Calculated properties

| formula | symmetry | system | theory | remark | result | observed |
|---|---|---|---|---|---|---|
| NaTaB2O6 | Cm | - | HSE06 | - | electronic permittivity 2.81; lowest optical vibration at Γ 71 cm⁻¹; highest vibration at Γ, with the longitudinal shift 1496 cm⁻¹ | - |
| NaAgCrO4 | I-4 | - | PBE | - | volume 18 Å³ per atom | - |
| zinc-blende BAs | - | under uniaxial strain of +3% in the [111] direction | PBEsol | - | bulk modulus 127 GPa | unstrained BAs (cubic, F-43m): bulk modulus 148 GPa |
| delta-TiH₂ | - | -4.5% (001) biaxial strain | PBEsol | - | density 4.044 g/cm³; mean distance to the nearest neighbour 1.886 Å; shortest distance from Ti to its first shell of neighbours 1.886 Å; longest distance from Ti to its first shell of neighbours 1.886 Å; strain normal to the (001) plane 7.198 % | unstrained TiH2 (fcc, Fm-3m): density 3.752 g/cm³ |
| monoclinic MgCu₃S₈ | #4 | wavelength: 633, thickness: 10 | r2SCAN, from the optical spectrum | - | plasma energy of the free electrons 2.87 eV | - |
| orthorhombic KI₃Cl₂ | #63 | - | r2SCAN+rVV10 | without LO-TO splitting | highest zone-center phonon frequency 252 cm⁻¹ | - |
| monoclinic Ge₂SiO₆ | #5 | - | r²SCAN | - | electronic permittivity 2.73; lowest optical vibration 125 cm⁻¹; highest vibration at Γ, with the longitudinal shift 1123 cm⁻¹; width of negative permittivity between 770 and 1250 cm⁻¹ 6 cm⁻¹ | - |
| orthorhombic InNaK₂Sb₂ | #64 | - | r2SCAN+rVV10 | - | density 3.82 g/cm³; energy above competing phases -72 meV/atom; cohesive energy 2.49 eV/atom | InNaK2Sb2 (phase not stated): density 3.784 g/cm³ (calculated from X-ray cell) |
| Er2SnSb2 | P4/nmm | - | r²SCAN | - | volume 28 Å³ per atom | - |
| RbNaNi2F6 | P4mm | - | r2SCAN+U | - | net magnetic moment 0.0 μB per atom | - |
| ZrHfO₄ | #115 | -1.5% (100) biaxial strain | r²SCAN | - | static dielectric constant 97 | Hf0.5Zr0.5O2 (orthorhombic Pca2_1 (ferroelectric), Pca21): static permittivity 32 (film, 10 nm, 300 K, capacitance-electric field measurement) |
| Na3PO4 | I-42m | - | HSE06 | - | computed band gap 5.6 eV | - |
| β-SnF₂ | - | - | optB86b-vdW | - | net magnetic moment 0.0 μB per atom | - |
| NbVB4 | Immm | - | r²SCAN | - | formation energy -0.7 eV per atom | - |
| α-Hf | - | - | PBEsol | - | resistivity times mean free path, ρλ (in the basal plane) 15.09 10⁻¹⁶ Ω m²; resistivity times mean free path, ρλ (along c) 11.28 10⁻¹⁶ Ω m² | - |
| orthorhombic PbTlBr₂Cl | #63 | - | r2SCAN, of the electrons alone, at long wavelengths | - | birefringence 0.143; refractive index 2.170 | - |
| EuIrSn2 | Cmcm | - | r²SCAN | - | bulk modulus 79 GPa | - |
| tetragonal Ga₃MgEr | #119 | - | r²SCAN | 4f levels left out | computed band gap 0.0 eV | - |
| trigonal ZrHf₂C₂N | #164 | - | SevenNet-l3i5 (machine-learned potential) | without LO-TO splitting | highest zone-center phonon frequency 615 cm⁻¹ | - |
| cubic CoRuSi | #216 | - | PET-OMat-S (machine-learned potential) | - | formation energy 0.0 eV per atom | - |
| trigonal K₂HfB₂O₆ | #164 | - | r²SCAN | - | density 4.07 g/cm³; energy above competing phases 42 meV/atom; cohesive energy 6.24 eV/atom | - |
| tetragonal In₄AuPtLi | #123 | - | r²SCAN | - | net magnetic moment 0.0 μB per atom | - |
| rhombohedral InBNSb | #160 | - | MACE-MPA-0 (machine-learned potential) | - | formation energy 0.1 eV per atom | - |
| cubic Rh₃ThB | #221 | - | r²SCAN | - | density 11.91 g/cm³; cohesive energy 6.62 eV/atom; states at Fermi level 0.078 per eV per atom | - |